First-principles data

Task: estimate the PBEsol+DMFT at 600 K with a fixed double counting result for C54 titanium disilicide (TiSi2) (double counting: fixed, bands: pbesol, kelvin: 600).
Answer: DMFT magnetic-ion character of the band-edge states (lesser of the two edge values, 0 if there is no gap or a broad band defines it) 0.00 % and electronic heat capacity coefficient by DMFT 2.94 mJ/(mol K²)
Experiment gives TiSi2 (Fddd) a Sommerfeld coefficient of 3.36 mJ/(mol K²) (from 1.6 to 22 K, from the heat capacity, on a single crystal).

Q: What does PBEsol+DMFT at 600 K with a fixed double counting give for GaVTi2 [Cmcm] (double counting: fixed, bands: pbesol, kelvin: 600)?
A: The DMFT magnetic-ion character of the band-edge states (lesser of the two edge values, 0 if there is no gap or a broad band defines it) is 0.00 % and the electronic heat capacity coefficient by DMFT is 11.2 mJ/(mol K²).

Task: estimate the PBEsol+DMFT at 600 K with a fixed double counting result for Ni4GdB [P6/mmm].
Answer: DMFT magnetic-ion character of the band-edge states (lesser of the two edge values, 0 if there is no gap or a broad band defines it) 0.00 % and electronic heat capacity coefficient by DMFT 6.06 mJ/(mol K²)

Task: estimate the r2SCAN+DMFT at 600 K with a fixed double counting result for V2LiN3 [Cmcm].
Answer: DMFT magnetic-ion character of the band-edge states (lesser of the two edge values, 0 if there is no gap or a broad band defines it) 0.00 % and electronic heat capacity coefficient by DMFT 11.16 mJ/(mol K²)

Q: What does r2SCAN+DMFT at 600 K with a fixed double counting give for La3Co2Ga3 [Cmcm] (double counting: fixed, bands: r2scan, kelvin: 600)?
A: The DMFT magnetic-ion character of the band-edge states (lesser of the two edge values, 0 if there is no gap or a broad band defines it) is 0.00 % and the electronic heat capacity coefficient by DMFT is 28.32 mJ/(mol K²).

Q: What does PBEsol+DMFT at 600 K with a fixed double counting give for InNbHf2 [Fm-3m] (double counting: fixed, bands: pbesol, kelvin: 600)?
A: The DMFT magnetic-ion character of the band-edge states (lesser of the two edge values, 0 if there is no gap or a broad band defines it) is 0.00 % and the electronic heat capacity coefficient by DMFT is 8.44 mJ/(mol K²).

Q: What does r2SCAN+DMFT at 600 K with a fixed double counting give for Ti3OsIr [I4mm] (double counting: fixed, bands: r2scan, kelvin: 600)?
A: The DMFT magnetic-ion character of the band-edge states (lesser of the two edge values, 0 if there is no gap or a broad band defines it) is 0.00 % and the electronic heat capacity coefficient by DMFT is 4.5 mJ/(mol K²).

Task: estimate the r2SCAN+DMFT at 600 K with a fixed double counting result for Mn4Ti4N [R-3m] (double counting: fixed, bands: r2scan, kelvin: 600).
Answer: DMFT magnetic-ion character of the band-edge states (lesser of the two edge values, 0 if there is no gap or a broad band defines it) 0.00 % and electronic heat capacity coefficient by DMFT 27.9 mJ/(mol K²)

Task: estimate the PBEsol+DMFT at 600 K with a fixed double counting result for AlMn3V2 [P-3m1] (double counting: fixed, bands: pbesol, kelvin: 600).
Answer: DMFT magnetic-ion character of the band-edge states (lesser of the two edge values, 0 if there is no gap or a broad band defines it) 0.00 % and electronic heat capacity coefficient by DMFT 18 mJ/(mol K²)

Task: estimate the PBEsol+DMFT at 600 K with a fixed double counting result for NiCa2Ge2 [C2/m].
Answer: DMFT magnetic-ion character of the band-edge states (lesser of the two edge values, 0 if there is no gap or a broad band defines it) 0.00 % and electronic heat capacity coefficient by DMFT 6.25 mJ/(mol K²)

Q: What does PBEsol+DMFT at 600 K with a fixed double counting give for GaV2Nb [P4_2/mmc] (double counting: fixed, bands: pbesol, kelvin: 600)?
A: The DMFT magnetic-ion character of the band-edge states (lesser of the two edge values, 0 if there is no gap or a broad band defines it) is 0.00 % and the electronic heat capacity coefficient by DMFT is 29.2 mJ/(mol K²).

Q: What does PBEsol+DMFT at 600 K with a fixed double counting give for NiPdGe2 [P21/m]?
A: The DMFT magnetic-ion character of the band-edge states (lesser of the two edge values, 0 if there is no gap or a broad band defines it) is 0.00 % and the electronic heat capacity coefficient by DMFT is 3.6 mJ/(mol K²).